DFT results

1. Bi1 Se3 Te1 [P21/m, no. 11]: r2SCAN with spin–orbit coupling (remark: The undoped crystal's own electrons and holes change the coefficient by 10 μV/K or more up to 10²¹ per cm³ at 300 K, up to 10²¹ at 600 K and up to 10²¹ at 900 K, and the second set's often at heavier doping and lower temperature too. Those values, of which some even have their sign reversed, hang on the overlap, and on giving electrons and holes the same relaxation time. r2SCAN can close a real gap. HSE06 gives these bands no gap) undoped electrical conductivity over relaxation time along the best-conducting direction at room temperature 160 ×10¹⁸ per Ω m s, undoped electrical conductivity over relaxation time along the best-conducting direction at 600 K 170 ×10¹⁸ per Ω m s, undoped electrical conductivity over relaxation time along the best-conducting direction at 900 K 180 ×10¹⁸ per Ω m s, second-largest eigenvalue of the σ/τ tensor at zero doping and 300 K 52 ×10¹⁸ per Ω m s, second-largest eigenvalue of the σ/τ tensor at zero doping and 600 K 51 ×10¹⁸ per Ω m s, second-largest eigenvalue of the σ/τ tensor at zero doping and 900 K 50 ×10¹⁸ per Ω m s
2. AlTaO4 [Pnc2]: r²SCAN shear elastic modulus 100 GPa, elastic modulus 261 GPa, Poisson's ratio (μ) 0.31, D_calc 7.45 g/cc, inverse volume compressibility 221 GPa, universal elastic anisotropy index 0.30; vs experiment: AlTaO4 (alumotantite, Pbcn): density = 7.47 g/cm³
3. Ag2 La8 Ni1 [C2/m, no. 12]: r²SCAN E_f -0.13 eV per atom
4. K2Se3(110) [Cmc21] grown on RbHoSe2(0001) [R-3m]: r2SCAN+rVV10 W_sep 0.535 J m-2, shortest interatomic distance across the interface 3.12 Å, interfacial dipole shift 2.04 eV
5. In1 Mg1 Sc1 Te3 [Cmcm, no. 63]: r2SCAN+rVV10 Sc NQCC (absolute value) 10.7 MHz, maximum scandium nuclear quadrupole resonance (NQR) frequency 2.30 MHz, indium electric field gradient (Vzz) 2.08 ×10²¹ V/m², η of the EFG at In 0.56, In NQCC (absolute value) 38.8 MHz, maximum indium nuclear quadrupole resonance (NQR) frequency 6.31 MHz
6. Al3 Au4 Ca2 Zn1 [P-4m2, no. 115]: r²SCAN nearest-neighbour Au–Al distance 2.49 Å, nearest-neighbour Au–Zn distance 2.60 Å, nearest-neighbour Ca–Au distance 3.35 Å
7. Pt1 Ta1 [Cmcm, no. 63], +1.5% biaxial strain in the (010) plane: PET-OMAD-S (machine-learned potential) strain energy Es 8.333 meV per atom, mean biaxial stress (tension positive) 5.444 GPa
8. Li1 Ni1 Sc1 Si1 [F-43m, no. 216]: r²SCAN volume per atom 13.1 Å³ per atom
9. Mn6 Si5 [Ibam, no. 72]: r²SCAN g(EF) 0.31 per eV per atom
10. post-aragonite BaCO3: r²SCAN K0 67 GPa; vs experiment: BaCO3 (Pnma): bulk modulus = 48 GPa (powder, high-pressure X-ray diffraction)
11. Ti2AlC MAX phase [P63/mmc], dilute Au solute: r²SCAN (remark: it replaces Al) solution energy at the solubility limit 0.36 eV, volume change ΔV -0.8 Å³ per solute atom
12. MgAg2SiTeSe3 [Cm]: OFR2 volume per atom 25.9 Å³ per atom
13. CaPdAuGa2 [P4/nmm]: r²SCAN calcium electric field gradient (Vzz) 0.97 ×10²¹ V/m², η of the EFG at Ca 0.00, Ca NQCC (absolute value) 0.961 MHz, maximum calcium nuclear quadrupole resonance (NQR) frequency 0.206 MHz, palladium electric field gradient (Vzz) 2.89 ×10²¹ V/m², η of the EFG at Pd 0.00
14. Hf2Zr2S5Se3 [Pm]: HSE06+D3(BJ) calculated smallest direct gap 1.316 eV
15. Fe2 Ge2 La1 [I4/mmm, no. 139]: r2SCAN with spin–orbit coupling spin-only magnetisation 0.70 T
16. La1 Pt3 Sn1 [I4mm, no. 107]: r²SCAN occupation n_5s per Sn atom 1.4, barycentre of the filled part of the Sn 5s band referenced to the Fermi energy -8.24 eV, occupation n_5p per Sn atom 2.6, barycentre of the filled part of the Sn 5p band referenced to the Fermi energy -3.75 eV
17. BaGeF6 [R-3m]: r²SCAN Ge NQCC (absolute value) 5.19 MHz, maximum germanium nuclear quadrupole resonance (NQR) frequency 0.865 MHz, fluorine electric field gradient (Vzz) 13.4 ×10²¹ V/m², η of the EFG at F 0.27
18. Ca3 Si4 Sr5 [Pm, no. 6]: r2SCAN with spin–orbit coupling (remark: The undoped crystal's own electrons and holes change the coefficient by 10 μV/K or more up to 10¹⁸ per cm³ at 600 K and up to 10¹⁹ at 900 K, and the second set's often at heavier doping and lower temperature too. Those values, of which some even have their sign reversed, hang on the gap, and on giving electrons and holes the same relaxation time. r2SCAN usually makes a gap too narrow. HSE06 gives these bands a gap of 0.84 eV) ni(600 K) 1.1e+17 cm⁻³, ni(900 K) 2.2e+18 cm⁻³
19. YMgPt2Zn2 [P-3m1]: r²SCAN unscreened intraband plasma energy 5.56 eV, smallest principal Drude plasma energy ħω_p 4.28 eV, lowest plasmon energy 13.53 eV, plasmonic quality factor −ε1/ε2 at 633 nm 0.36, solar absorptance αs (opaque) 35 %, luminous transmittance of a 10 nm thick film 30 %
20. Al1 Ca1 F6 [Fm-3m, no. 225]: r²SCAN logarithmic volume derivative of the magnetic moment 0.01, inverse volume compressibility 62.0 GPa
21. Br12 La7 Tc1 [R-3, no. 148]: r2SCAN+rVV10 occupation n_5d per La atom 1.9, occupied La 5d band centre relative to the VBM -3.20 eV, occupation n_4f per La atom 0.2, occupied La 4f band centre relative to the VBM -2.63 eV, occupation n_4d per Tc atom 6.2, occupied Tc 4d band centre relative to the VBM -1.67 eV
22. Ce1 F8 Na3 [Pm-3m, no. 221]: HSE06 calculated bandgap Eg for a single spin orientation 5.15 eV
23. δ-Y2S3 [P21/m, no. 11], at 300 K: r²SCAN phononic part of the thermal conductivity for heat flow along the crystallographic a axis 2.7 W/mK, lattice thermal conductivity κl in the b direction 4.2 W/mK, lattice thermal conductivity along [001] 2.2 W/mK
24. LuNi5 [P6/mmm]: r²SCAN K0 172 GPa